Calculated properties

According to LDA, AuS (P63mc) has a near-Fermi-level density of states (DOS, window half-width ≈ 0.2 eV) of 0.689 states/eV per atom and a mean carrier speed at the Fermi energy of 4.714 10⁵ m/s. At the revPBE+SOC level, Mo2RhAl5 (P4/mmm) shows a near-Fermi-level density of states (DOS, window half-width ≈ 0.2 eV) of 0.736 states/eV per atom. According to LAK, cubic yttrium hexaboride (YB6) (Pm-3m) (+4.5% equibiaxial strain in (001)) has a calculated energy band gap of 0.0 eV. According to r²SCAN, orthorhombic RbGeSi2As3 (Cmc2_1) has a bulk modulus of 24 GPa. At the DD-r2SCANH level, hexagonal Li2TiH6 (P-62m) shows a calculated energy band gap of 4.0 eV. According to r²SCAN, hexagonal NdNiIn (P-62m) has a volumetric mass density of 8.23 g cm⁻³, an energy relative to the most stable decomposition products of 0 meV/atom and a density of states at the Fermi level of 0.97 per eV per atom. Measurements on MnGa2Se4 (I-4) find an optical gap of 2.5 eV (at 298 K, from a Tauc plot of absorption, on a single crystal). According to HSE06, tetragonal manganese gallium selenide (MnGa2Se4) (I-42m) has a calculated direct band gap of 1.98 eV. According to HSE06, trigonal CuZnTeI (P3m1) has a calculated direct band gap of 2.12 eV, a volumetric mass density of 5.51 g cm⁻³ and an energy relative to the most stable decomposition products of 19 meV/atom. At the a learned potential, quasi-harmonic to first order, on a structure that the potential relaxed and DFT didn't level, hexagonal DyZnSn (P6_3/mmc) shows an αL (directional avg., 300 K, ML potential) of 12.1 ppm/°C, a mean linear thermal expansion coefficient from 300 to 1000 K predicted by a machine-learning potential of 12.4 ppm/°C, a mean Grüneisen constant at 300 K using a machine-learned force field of 1.44, a thermal pressure coefficient αK_T at 300 K (MLIP) of 2.53 MPa/K, a MLIP-predicted coefficient of thermal expansion αa at 300 K of 10.6 ppm/°C and a b-axis CTE at 300 K (ML potential) of 10.6 ppm/°C. At the LDA level, the (010) surface of Si2P2O (Cmc21) (6.4 Å film) (remark: doubtful: it includes the strain energy of another functional's geometry) shows a surface formation energy of 0.4 J m-2. When TlMnF4 (phase not stated) is measured, the ordered moment is 3.13 μB (for Mn, 1.34 K, neutron powder diffraction). According to r2SCAN+U+rVV10, triclinic TlMnF4 (P-1) (remark: the magnetic order is undecided) has a maximum local magnetic moment of 3.26 μ_B, a saturation magnetic polarisation Js of 0.00 T and an energy by which FM order is favored over the best competing order of 0.0 meV per magnetic atom. According to r2SCAN+rVV10, orthorhombic CaTiN2 (Pmmn) has a ΔHf of -1.7 eV per atom.